compound  symmetry  case  functional  result  measured
hcp Ag  P6_3/mmc  initial structure: hcp  DFT-PBEsol  lowest optical-branch frequency at the BZ center (negative for an imaginary mode) 72.69 cm^-1; linear CTE α_avg (300 K) 17.14 ppm/K; basal-plane linear expansion coefficient α_⊥ at room temperature 17.79 ppm/K; CTE ∥ c at room temperature 15.84 ppm/K; mode-averaged Grüneisen parameter at room temperature 2.466; Cp (300 K) 25.39 J/(mol K)  Ag (Fm-3m): linear thermal expansion coefficient 19.7 10⁻⁶/K, linear thermal expansion coefficient 19 10⁻⁶/K (at STP), Grüneisen parameter 2.5 (298 K, thermal expansion); Ag (fcc (A1), Fm-3m): linear thermal expansion coefficient 19.7 10⁻⁶/K (273 to 373 K); Ag (fcc, Fm-3m): heat capacity 24.8 J/(mol K)
hcp Ru  -  P = 1.5 GPa  PET-OMAD-S (machine-learned potential)  lowest optical-branch frequency at the BZ center (negative for an imaginary mode) 208.6 cm^-1; linear CTE α_avg (300 K) 5.704 ppm/K; basal-plane linear expansion coefficient α_⊥ at room temperature 3.954 ppm/K; CTE ∥ c at room temperature 9.204 ppm/K; mode-averaged Grüneisen parameter at room temperature 1.975; Cp (300 K) 23.14 J/(mol K)  Ru (P63/mmc) at ambient pressure: heat capacity 24.1 J/(mol K) (293 K); Ru (hcp, P63/mmc) at ambient pressure: linear thermal expansion coefficient 6.4 10⁻⁶/K, linear thermal expansion coefficient 6.7 10⁻⁶/K (in the basal plane, 300 K); Ru (hexagonal, P63/mmc) at ambient pressure: linear thermal expansion coefficient 8.8 10⁻⁶/K (along c, 323 K)
full-Heusler HfNi2Sn  Fm-3m  -  DFT-PBEsol  lowest optical-branch frequency at the BZ center (negative for an imaginary mode) 118.0 cm^-1; linear CTE α_avg (300 K) 12.83 ppm/K; mode-averaged Grüneisen parameter at room temperature 2.430; Cp (300 K) 100.36 J/(mol K); third-law entropy at 298.15 K 156.96 J/(mol K)  -
KNbO2  P6_3/mmc  -  PET-OMAD-S (machine-learned potential)  lowest optical-branch frequency at the BZ center (negative for an imaginary mode) 67.37 cm^-1; linear CTE α_avg (300 K) 10.00 ppm/K; basal-plane linear expansion coefficient α_⊥ at room temperature 8.135 ppm/K; CTE ∥ c at room temperature 13.74 ppm/K; mode-averaged Grüneisen parameter at room temperature 1.588; Cp (300 K) 81.44 J/(mol K)  -
ScAlN2  R-3m  -  DFT-PBEsol  lowest optical-branch frequency at the BZ center (negative for an imaginary mode) 217.3 cm^-1; linear CTE α_avg (300 K) 7.680 ppm/K; basal-plane linear expansion coefficient α_⊥ at room temperature 7.506 ppm/K; CTE ∥ c at room temperature 8.026 ppm/K; mode-averaged Grüneisen parameter at room temperature 1.769; Cp (300 K) 72.16 J/(mol K)  -
epsilon-TiH2  I4/mmm  -  DFT-PBEsol  lowest optical-branch frequency at the BZ center (negative for an imaginary mode) 1145 cm^-1; linear CTE α_avg (300 K) 5.467 ppm/K; mode-averaged Grüneisen parameter at room temperature 1.116; Cp (300 K) 27.777 J/(mol K); third-law entropy at 298.15 K 27.042 J/(mol K)  heat capacity 30.12 J/(mol K) (295 K, quoted literature value), standard entropy 29.7 J/(mol K) (298.15 K); TiH2 (Fm-3m): linear thermal expansion coefficient 12.53 10⁻⁶/K (powder, 303 to 673 K, in-situ EXAFS)
C15 HfNi2  -  -  DFT-PBEsol  lowest optical-branch frequency at the BZ center (negative for an imaginary mode) 88.06 cm^-1; linear CTE α_avg (300 K) 12.51 ppm/K; mode-averaged Grüneisen parameter at room temperature 2.463; Cp (300 K) 73.68 J/(mol K); third-law entropy at 298.15 K 107.40 J/(mol K)  -
smithsonite (ZnCO3)  R-3c  -  DFT-PBEsol  lowest optical-branch frequency at the BZ center (negative for an imaginary mode) 149.8 cm^-1; linear CTE α_avg (300 K) 10.87 ppm/K; mode-averaged Grüneisen parameter at room temperature 1.460; Cp (300 K) 80.05 J/(mol K); third-law entropy at 298.15 K 80.85 J/(mol K)  linear thermal expansion coefficient 9.07 10⁻⁶/K (calcite type, in the basal plane, 298 K), heat capacity 79.7 J/(mol K) (298 K), standard entropy 82 J/(mol K) (298 K)
TiVC2  P4/mmm  -  DFT-PBEsol  lowest optical-branch frequency at the BZ center (negative for an imaginary mode) 289.9 cm^-1; linear CTE α_avg (300 K) 6.502 ppm/K; basal-plane linear expansion coefficient α_⊥ at room temperature 6.845 ppm/K; CTE ∥ c at room temperature 5.815 ppm/K; mode-averaged Grüneisen parameter at room temperature 1.850; Cp (300 K) 70.32 J/(mol K)  -
zircon-type LuPO4  I41/amd  -  PET-OMAD-S (machine-learned potential)  lowest optical-branch frequency at the BZ center (negative for an imaginary mode) 95.53 cm^-1; linear CTE α_avg (300 K) -1.236 ppm/K; basal-plane linear expansion coefficient α_⊥ at room temperature -0.477 ppm/K; CTE ∥ c at room temperature -2.756 ppm/K; mode-averaged Grüneisen parameter at room temperature -0.163; Cp (300 K) 103.98 J/(mol K)  linear thermal expansion coefficient 6.44 10⁻⁶/K (zircon, 298 to 1273 K, average over axes, high-temperature XRD), linear thermal expansion coefficient 6 10⁻⁶/K (in the basal plane, 298 to 1273 K, high-temperature powder XRD), linear thermal expansion coefficient 7.2 10⁻⁶/K (along c, 298 to 1273 K, high-temperature powder XRD), heat capacity 99.72 J/(mol K) (298.15 K, fit to adiabatic and drop calorimetry)
NaYS2  R-3m  -  DFT-PBEsol  lowest optical-branch frequency at the BZ center (negative for an imaginary mode) 128.2 cm^-1; linear CTE α_avg (300 K) 16.95 ppm/K; basal-plane linear expansion coefficient α_⊥ at room temperature 12.38 ppm/K; CTE ∥ c at room temperature 26.08 ppm/K; mode-averaged Grüneisen parameter at room temperature 1.385; Cp (300 K) 94.72 J/(mol K)  -
L12 Pd3Pb  -  -  PET-OMAD-S (machine-learned potential)  lowest optical-branch frequency at the BZ center (negative for an imaginary mode) 91.77 cm^-1; linear CTE α_avg (300 K) 15.77 ppm/K; mode-averaged Grüneisen parameter at room temperature 2.759; Cp (300 K) 100.84 J/(mol K); third-law entropy at 298.15 K 165.68 J/(mol K)  -
α-GeTe  R3m  -  DFT-PBEsol  lowest optical-branch frequency at the BZ center (negative for an imaginary mode) 73.69 cm^-1; linear CTE α_avg (300 K) 13.55 ppm/K; basal-plane linear expansion coefficient α_⊥ at room temperature 16.66 ppm/K; CTE ∥ c at room temperature 7.342 ppm/K; mode-averaged Grüneisen parameter at room temperature 1.124; Cp (300 K) 49.44 J/(mol K)  linear thermal expansion coefficient 23 10⁻⁶/K (298 K), heat capacity 51.2 J/(mol K) (rhombohedral, 300 K)
Zn2SSe  P3m1  -  DFT-PBEsol  lowest optical-branch frequency at the BZ center (negative for an imaginary mode) 61.04 cm^-1; linear CTE α_avg (300 K) 6.938 ppm/K; basal-plane linear expansion coefficient α_⊥ at room temperature 7.437 ppm/K; CTE ∥ c at room temperature 5.940 ppm/K; mode-averaged Grüneisen parameter at room temperature 0.798; Cp (300 K) 92.96 J/(mol K)  -
Ru2MoNi  P-6m2  -  DFT-PBEsol  lowest optical-branch frequency at the BZ center (negative for an imaginary mode) 107.7 cm^-1; linear CTE α_avg (300 K) 8.244 ppm/K; basal-plane linear expansion coefficient α_⊥ at room temperature 8.034 ppm/K; CTE ∥ c at room temperature 8.664 ppm/K; mode-averaged Grüneisen parameter at room temperature 2.308; Cp (300 K) 99.20 J/(mol K)  -
NiAs-type PtSn  P6_3/mmc  P = 4 GPa  PET-OMAD-S (machine-learned potential)  lowest optical-branch frequency at the BZ center (negative for an imaginary mode) 86.71 cm^-1; linear CTE α_avg (300 K) 9.286 ppm/K; basal-plane linear expansion coefficient α_⊥ at room temperature 11.37 ppm/K; CTE ∥ c at room temperature 5.124 ppm/K; mode-averaged Grüneisen parameter at room temperature 2.103; Cp (300 K) 49.06 J/(mol K)  PtSn (P63/mmc) at ambient pressure: heat capacity 50.2 J/(mol K) (298.15 K)
Sr2NH  R-3m  -  DFT-PBEsol  lowest optical-branch frequency at the BZ center (negative for an imaginary mode) 107.5 cm^-1; linear CTE α_avg (300 K) 14.26 ppm/K; mode-averaged Grüneisen parameter at room temperature 1.042; Cp (300 K) 82.56 J/(mol K); third-law entropy at 298.15 K 100.44 J/(mol K)  -
Ca2Bi  I4/mmm  -  PET-OMAD-S (machine-learned potential)  lowest optical-branch frequency at the BZ center (negative for an imaginary mode) 52.46 cm^-1; linear CTE α_avg (300 K) 18.65 ppm/K; basal-plane linear expansion coefficient α_⊥ at room temperature 22.45 ppm/K; CTE ∥ c at room temperature 11.05 ppm/K; mode-averaged Grüneisen parameter at room temperature 1.416; Cp (300 K) 74.28 J/(mol K)  -
hexagonal PtPb  -  -  DFT-PBEsol  lowest optical-branch frequency at the BZ center (negative for an imaginary mode) 73.66 cm^-1; linear CTE α_avg (300 K) 12.57 ppm/K; basal-plane linear expansion coefficient α_⊥ at room temperature 17.36 ppm/K; CTE ∥ c at room temperature 2.999 ppm/K; mode-averaged Grüneisen parameter at room temperature 2.208; Cp (300 K) 50.88 J/(mol K)  -
L10 PtZn  -  P = 7.5 GPa  DFT-PBEsol  lowest optical-branch frequency at the BZ center (negative for an imaginary mode) 176.2 cm^-1; linear CTE α_avg (300 K) 8.893 ppm/K; mode-averaged Grüneisen parameter at room temperature 2.199; Cp (300 K) 48.60 J/(mol K); third-law entropy at 298.15 K 71.14 J/(mol K)  -
SrWS4  I4_1/a  -  PET-OMAD-S (machine-learned potential)  lowest optical-branch frequency at the BZ center (negative for an imaginary mode) 39.86 cm^-1; linear CTE α_avg (300 K) 15.57 ppm/K; mode-averaged Grüneisen parameter at room temperature 1.154; Cp (300 K) 137.76 J/(mol K); third-law entropy at 298.15 K 213.48 J/(mol K)  -
PtAl3  P-6m2  -  DFT-PBEsol  lowest optical-branch frequency at the BZ center (negative for an imaginary mode) 104.8 cm^-1; linear CTE α_avg (300 K) 14.96 ppm/K; basal-plane linear expansion coefficient α_⊥ at room temperature 16.79 ppm/K; CTE ∥ c at room temperature 11.29 ppm/K; mode-averaged Grüneisen parameter at room temperature 2.019; Cp (300 K) 95.24 J/(mol K)  -
defect chalcopyrite CdGa2S4  -  -  DFT-PBEsol  lowest optical-branch frequency at the BZ center (negative for an imaginary mode) 81.34 cm^-1; linear CTE α_avg (300 K) 7.850 ppm/K; mode-averaged Grüneisen parameter at room temperature 0.577; Cp (300 K) 157.85 J/(mol K); third-law entropy at 298.15 K 213.43 J/(mol K)  heat capacity 162 J/(mol K) (300 K), standard entropy 226.1 J/(mol K) (298 K, heat capacity integration)
YScAlN3  P3m1  -  DFT-PBEsol  lowest optical-branch frequency at the BZ center (negative for an imaginary mode) 146.5 cm^-1; linear CTE α_avg (300 K) 8.984 ppm/K; basal-plane linear expansion coefficient α_⊥ at room temperature 8.976 ppm/K; CTE ∥ c at room temperature 8.999 ppm/K; mode-averaged Grüneisen parameter at room temperature 1.925; Cp (300 K) 117.00 J/(mol K)  -
Hf2ZrC3  P-3m1  -  DFT-PBEsol  lowest optical-branch frequency at the BZ center (negative for an imaginary mode) 123.1 cm^-1; linear CTE α_avg (300 K) 5.301 ppm/K; basal-plane linear expansion coefficient α_⊥ at room temperature 5.363 ppm/K; CTE ∥ c at room temperature 5.178 ppm/K; mode-averaged Grüneisen parameter at room temperature 1.567; Cp (300 K) 113.58 J/(mol K)  -
D019 Ti3Al  -  P = 3 GPa  PET-OMAD-S (machine-learned potential)  lowest optical-branch frequency at the BZ center (negative for an imaginary mode) 122.0 cm^-1; linear CTE α_avg (300 K) 8.182 ppm/K; basal-plane linear expansion coefficient α_⊥ at room temperature 15.29 ppm/K; CTE ∥ c at room temperature -6.035 ppm/K; mode-averaged Grüneisen parameter at room temperature 1.379; Cp (300 K) 90.68 J/(mol K)  Ti3Al (D0_19, P63/mmc) at ambient pressure: linear thermal expansion coefficient 12 10⁻⁶/K; Ti3Al (P63/mmc) at ambient pressure: linear thermal expansion coefficient 12 10⁻⁶/K (296 to 1273 K)
CoAl3  P4/mmm  -  PET-OMAD-S (machine-learned potential)  lowest optical-branch frequency at the BZ center (negative for an imaginary mode) 106.8 cm^-1; linear CTE α_avg (300 K) 16.98 ppm/K; mode-averaged Grüneisen parameter at room temperature 2.018; Cp (300 K) 91.32 J/(mol K); third-law entropy at 298.15 K 97.56 J/(mol K)  -
WSi  P-6m2  -  PET-OMAD-S (machine-learned potential)  lowest optical-branch frequency at the BZ center (negative for an imaginary mode) 350.4 cm^-1; linear CTE α_avg (300 K) 10.83 ppm/K; basal-plane linear expansion coefficient α_⊥ at room temperature 23.19 ppm/K; CTE ∥ c at room temperature -13.89 ppm/K; mode-averaged Grüneisen parameter at room temperature 2.676; Cp (300 K) 44.68 J/(mol K)  -
NaInO2  R-3m  -  PET-OMAD-S (machine-learned potential)  lowest optical-branch frequency at the BZ center (negative for an imaginary mode) 143.0 cm^-1; linear CTE α_avg (300 K) 14.13 ppm/K; basal-plane linear expansion coefficient α_⊥ at room temperature 14.66 ppm/K; CTE ∥ c at room temperature 13.07 ppm/K; mode-averaged Grüneisen parameter at room temperature 1.352; Cp (300 K) 85.72 J/(mol K)  -
wurtzite BP  P63mc  -  DFT-PBEsol  lowest optical-branch frequency at the BZ center (negative for an imaginary mode) 209.6 cm^-1; linear CTE α_avg (300 K) 2.793 ppm/K; basal-plane linear expansion coefficient α_⊥ at room temperature 2.715 ppm/K; CTE ∥ c at room temperature 2.949 ppm/K; mode-averaged Grüneisen parameter at room temperature 0.674; Cp (300 K) 29.42 J/(mol K)  BP (cubic, F-43m): heat capacity 29.6 J/(mol K); BP (zinc blende, F-43m): linear thermal expansion coefficient 3.2 10⁻⁶/K (300 K, single-crystal XRD plus neutron powder diffraction); BP (zincblende, F-43m): linear thermal expansion coefficient 3.65 10⁻⁶/K
TiPdGe  F-43m  -  DFT-PBEsol  lowest optical-branch frequency at the BZ center (negative for an imaginary mode) 207.3 cm^-1; direction-averaged optical dielectric constant 21.58; linear CTE α_avg (300 K) 7.852 ppm/K; mode-averaged Grüneisen parameter at room temperature 1.563; Cp (300 K) 70.05 J/(mol K); third-law entropy at 298.15 K 88.65 J/(mol K)  -
hexagonal close-packed Zr  -  P = 3 GPa  PET-OMAD-S (machine-learned potential)  lowest optical-branch frequency at the BZ center (negative for an imaginary mode) 60.94 cm^-1; linear CTE α_avg (300 K) 5.750 ppm/K; mode-averaged Grüneisen parameter at room temperature 0.906; Cp (300 K) 24.18 J/(mol K); third-law entropy at 298.15 K 38.59 J/(mol K)  Zr (P63/mmc) at ambient pressure: Grüneisen parameter 0.77 (at normal volume (V/V0 = 1)), standard entropy 39 J/(mol K) (298.15 K, evaluated compilation); Zr (hcp, P63/mmc) at ambient pressure: linear thermal expansion coefficient 5.78 10⁻⁶/K; Zr (hexagonal, P63/mmc) at ambient pressure: heat capacity 25.2 J/(mol K) (298 K)